Sb2AlP3 (I-4m2, tetragonal) | LDA | lowest ω_opt(Γ) (< 0 if imaginary) -36.76 cm⁻¹
alpha′-Ag3In (Pm-3m), -1.5% biaxial strain in the (001) plane, other dimensions held | PBEsol | lowest ω_opt(Γ) (< 0 if imaginary) 103.6 cm⁻¹ | phonon-limited in-plane resistivity ρ_ab at 300 K 4.523 μΩ-cm | phonon-limited electrical resistivity ρ_c at 300 K 4.456 μΩ-cm | e-ph coupling constant 0.270 | electronic mean free path ℓ at 300 K 20.74 nm
Nb2WCN2 (P-6m2) | MACE-MPA-0 (machine-learned potential) | lowest ω_opt(Γ) (< 0 if imaginary) 84.84 cm⁻¹
AlB2-type NbB2, +2% (11-20) biaxial strain | r²SCAN | lowest ω_opt(Γ) (< 0 if imaginary) 376.8 cm⁻¹ | e-ph coupling constant 0.919 | electronic mean free path ℓ at 300 K 5.413 nm [measured: unstrained NbB2 (P6/mmm): electron–phonon coupling constant 0.36 (polycrystal, by McMillan's formula, McMillan formula from calorimetric Tc and Debye temperature)]
Li3Sb (Fm-3m), +0.5% uniaxial strain along [111] | PBEsol | lowest ω_opt(Γ) (< 0 if imaginary) 174.0 cm⁻¹
Cu2MoRu (P4/mmm) | PET-MAD-S 1.6 (machine-learned potential) | lowest ω_opt(Γ) (< 0 if imaginary) 90.91 cm⁻¹
rock-salt ScN, +1.5% (001) biaxial strain | WC | lowest ω_opt(Γ) (< 0 if imaginary) 258.7 cm⁻¹
K4BeAs2 (R-3m, rhombohedral) | PBEsol | lowest ω_opt(Γ) (< 0 if imaginary) 40.10 cm⁻¹ | direction-averaged lattice contribution to the thermal conductivity at 300 K 1.097 W/m-K | κ_L perpendicular to c at 300 K 1.167 W/m-K | c-axis κ_lat at 300 K 0.958 W/m-K | average lattice thermal conductivity of the isotopically pure crystal at 300 K 1.099 W/m-K
KF (Fm-3m, cubic), -1% (001) biaxial strain | PBEsol | lowest ω_opt(Γ) (< 0 if imaginary) 174.7 cm⁻¹
Sc2InAlN4 (R-3m, rhombohedral) | PBEsol | lowest ω_opt(Γ) (< 0 if imaginary) 119.2 cm⁻¹ | direction-averaged lattice contribution to the thermal conductivity at 300 K 9.150 W/m-K | κ_L perpendicular to c at 300 K 10.73 W/m-K | c-axis κ_lat at 300 K 5.992 W/m-K | average lattice thermal conductivity of the isotopically pure crystal at 300 K 9.156 W/m-K
WSiC2 (P3m1, trigonal) | MACE-MPA-0 (machine-learned potential) | lowest ω_opt(Γ) (< 0 if imaginary) 145.1 cm⁻¹
rock-salt SrSe, +1.5% (001) biaxial strain | PBEsol | lowest ω_opt(Γ) (< 0 if imaginary) 122.0 cm⁻¹ | direction-averaged lattice contribution to the thermal conductivity at 300 K 11.74 W/m-K | κ_L perpendicular to c at 300 K 10.70 W/m-K | c-axis κ_lat at 300 K 13.83 W/m-K | average lattice thermal conductivity of the isotopically pure crystal at 300 K 12.39 W/m-K
Sr2AsBr (R-3m, rhombohedral) | PET-MAD-S 1.6 (machine-learned potential) | lowest ω_opt(Γ) (< 0 if imaginary) 66.88 cm⁻¹ | direction-averaged lattice contribution to the thermal conductivity at 300 K 1.437 W/m-K | κ_L perpendicular to c at 300 K 1.631 W/m-K | c-axis κ_lat at 300 K 1.048 W/m-K | average lattice thermal conductivity of the isotopically pure crystal at 300 K 1.441 W/m-K
HfNbCN (P3m1, trigonal) | MACE-MPA-0 (machine-learned potential) | lowest ω_opt(Γ) (< 0 if imaginary) 148.9 cm⁻¹
LiGaS2 (Pmn2_1, orthorhombic) | MACE-MPA-0+D3(BJ) (machine-learned potential) | lowest ω_opt(Γ) (< 0 if imaginary) 76.04 cm⁻¹
HfW3Al2C2 (P3m1, trigonal) | PBEsol | lowest ω_opt(Γ) (< 0 if imaginary) 60.12 cm⁻¹ | phonon-limited in-plane resistivity ρ_ab at 300 K 18.95 μΩ-cm | phonon-limited electrical resistivity ρ_c at 300 K 461.9 μΩ-cm | e-ph coupling constant 0.383 | electronic mean free path ℓ at 300 K 6.858 nm
ordered Sn0.5Ge0.25Si0.25 (P-4m2, tetragonal), -1.5% (001) biaxial strain | r²SCAN+rVV10 | lowest ω_opt(Γ) (< 0 if imaginary) 58.86 cm⁻¹
hcp Re (P6_3/mmc, hexagonal), under biaxial strain of +3% in the (10-10) plane, other dimensions fixed | PBEsol | lowest ω_opt(Γ) (< 0 if imaginary) -40.08 cm⁻¹
Ba2ZnN2 (I4/mmm) | PBEsol | lowest ω_opt(Γ) (< 0 if imaginary) 77.20 cm⁻¹
PdTe2 (P-3m1, trigonal), -0.8% (0001) biaxial strain | PBEsol | lowest ω_opt(Γ) (< 0 if imaginary) 79.26 cm⁻¹ | phonon-limited in-plane resistivity ρ_ab at 300 K 16.70 μΩ-cm | phonon-limited electrical resistivity ρ_c at 300 K 19.76 μΩ-cm | e-ph coupling constant 0.528 | electronic mean free path ℓ at 300 K 8.161 nm [measured: unstrained PdTe2 (P-3m1): resistivity 23 μΩ cm (single crystal, 295 K, electrical transport), electron–phonon coupling constant 0.59 (polycrystal, by McMillan's formula, McMillan formula with mu* = 0.13); unstrained PdTe2 (hexagonal layered P-3m1): resistivity 24 μΩ cm (single crystal, in the basal plane, 300 K, four-probe electrical resistivity)]
MgZn2SSe2 (I-4m2, tetragonal) | PBE | lowest ω_opt(Γ) (< 0 if imaginary) 65.42 cm⁻¹
alpha-Ga2O3 (R-3c), +1.2% biaxial strain in the (0001) plane | PBEsol | lowest ω_opt(Γ) (< 0 if imaginary) 149.0 cm⁻¹ | ε_∞ (isotropic average) 4.523 | zero-frequency electronic refractive index (directional average) 2.127 | birefringence Δn (n_e − n_o) -0.045 [measured: Ga2O3 (R-3c): refractive index 2.01 (film, 269 nm, at 633 nm, spectroscopic ellipsometry); unstrained Ga2O3 (α, corundum, R-3c): electronic permittivity 3.69]
Hf3MoN4 (P-6m2, hexagonal) | PBEsol | lowest ω_opt(Γ) (< 0 if imaginary) -81.72 cm⁻¹
fluorite-type LaH2, +1% (001) biaxial strain | SevenNet-0 (machine-learned potential) | lowest ω_opt(Γ) (< 0 if imaginary) 599.5 cm⁻¹
WTiC (I-4m2, tetragonal) | PET-OMAD-S (machine-learned potential) | lowest ω_opt(Γ) (< 0 if imaginary) 115.3 cm⁻¹
delta-WN | PBE | lowest ω_opt(Γ) (< 0 if imaginary) 453.9 cm⁻¹
half-Heusler TiCoSb (F-43m, cubic), pressure: 2 GPa | PET-OMAD-S (machine-learned potential) | lowest ω_opt(Γ) (< 0 if imaginary) 237.3 cm⁻¹ | direction-averaged lattice contribution to the thermal conductivity at 300 K 19.28 W/m-K | average lattice thermal conductivity of the isotopically pure crystal at 300 K 19.65 W/m-K [measured: TiCoSb (F-43m) at ambient pressure: thermal conductivity 24 W/(m K) (polycrystal, 300 K, measured total)]
HfSiC2 (P-4m2, tetragonal) | PBEsol | lowest ω_opt(Γ) (< 0 if imaginary) 211.5 cm⁻¹
AuBiIn (F-43m) | PET-OMat-S (machine-learned potential) | lowest ω_opt(Γ) (< 0 if imaginary) 77.72 cm⁻¹
W2BSi (P-6m2, hexagonal) | PET-MAD-S 1.6 (machine-learned potential) | lowest ω_opt(Γ) (< 0 if imaginary) 156.6 cm⁻¹
α-Hf | PET-OMat-S (machine-learned potential) | lowest ω_opt(Γ) (< 0 if imaginary) 73.25 cm⁻¹
ZrPtS2Se2, 2D sheet | PBEsol | lowest ω_opt(Γ) (< 0 if imaginary) 77.93 cm⁻¹